Calculated properties

compound & symmetry & case & lab value & functional & remark & result \\
\hline
RuAgLiH$_{6}$ & No. 187 & - & - & r²SCAN & - & density of states within about 0.2 eV of the Fermi energy 0.289 states/eV per atom \\
Ga$_{3}$PO$_{7}$(11-20)/Ag$_{2}$SiS$_{3}$(001) & - & - & - & r2SCAN+rVV10 & - & ideal work of separation 0.709 J/m²; shortest interatomic distance across the interface 2.21 Å; interfacial dipole energy 1.31 eV \\
La$_{4}$Sr$_{3}$BaN$_{4}$Se$_{4}$ & No. 1 & - & - & PET-OMat-S (machine-learned potential) & - & isotropic shear modulus μ (Hill approximation) 21.36 GPa; modulus of elasticity (Hill average) 54.52 GPa; highest Γ-point phonon frequency of the simulation cell 511.9 cm-1; ΔE$_{mix}$ vs. Pca21 BaLaNSe and Pca21 SrLaNSe 8.311 meV/atom; VRH Poisson's ratio 0.276; longitudinal acoustic velocity (polycrystalline average) 3.772 km s⁻¹ \\
Ni$_{2}$SrSb$_{2}$ & No. 139 & - & - & HSE06 & - & density of states within about 0.2 eV of the Fermi energy 0.327 states/eV per atom \\
PtCs$_{2}$O$_{2}$ & No. 139 & - & - & HSE06 & - & maximum absolute site-projected moment within Pt spheres 0.74 Bohr magnetons; maximum absolute site-projected moment within O spheres 0.44 Bohr magnetons \\
ZnNi$_{6}$B$_{3}$ & No. 36 & - & - & r²SCAN & - & Ni 3d orbital occupancy per atom 8.8; mean energy of the filled nickel 3d states measured from the Fermi level -2.35 eV; Zn 3d orbital occupancy per atom 9.9; mean energy of the filled zinc 3d states measured from the Fermi level -7.52 eV; B 2p orbital occupancy per atom 2.8; mean energy of the filled boron 2p states measured from the Fermi level -4.63 eV \\
Al$_{3}$MoHf$_{2}$ & No. 166 & - & - & derived from Eliashberg theory (on r2SCAN's linear response, with PBEsol's spin-orbit correction) & - & depairing current density J$_{d}$ of the defect-free crystal 3.37 MA/cm² \\
monoclinic CsRb$_2$MoCl$_8$ & P2/m, no. 10 & - & - & r2SCAN+U+rVV10 & - & magnetic moment 0.17 Bohr magnetons per atom \\
Cu$_{2}$TlS$_{2}$ & No. 139 & - & - & r²SCAN & - & formation energy per atom -0.35 eV per atom \\
chalcopyrite MgGeP$_{2}$ & - & Ag on the Mg site & - & r2SCAN, against HSE06's band edges & - & donor transition level below the conduction band minimum 1.90 eV; acceptor ionization energy ΔE$_{A}$ from the valence band edge 0.73 eV; depth of the defect's deepest level from the nearer band edge 0.73 eV; defect emission peak energy 1.25 eV; classical carrier capture barrier ΔE$_{b}$ 2.90 eV \\
Hg & No. 71 & - & Hg (P21/c): volume 45.13 Å³/atom (diffraction) & r²SCAN & - & atomic volume 26.3 Å3/atom \\
CoYbH$_{4}$ & No. 63 & - & - & r²SCAN & - & magnetic moment 0.17 Bohr magnetons per atom \\
V$_{3}$TeSe & No. 63 & - & - & LDA & doubtful & density of states within about 0.2 eV of the Fermi energy 0.802 states/eV per atom \\
AgGaSe$_{1.5}$S$_{0.5}$ & No. 122 & configurationally random alloy & - & r²SCAN & - & atomic volume 24.0 Å3/atom \\
SnZnRu$_{2}$ & No. 194 & - & - & r2SCAN+rVV10 & - & bulk elastic modulus 168 GPa \\
Co$_{3}$ZrSi$_{2}$ & No. 12 & - & - & r²SCAN & - & average Bader charge of Zr 1.72 e; average Bader charge of Co -0.58 e; average Bader charge of Si 0.00 e \\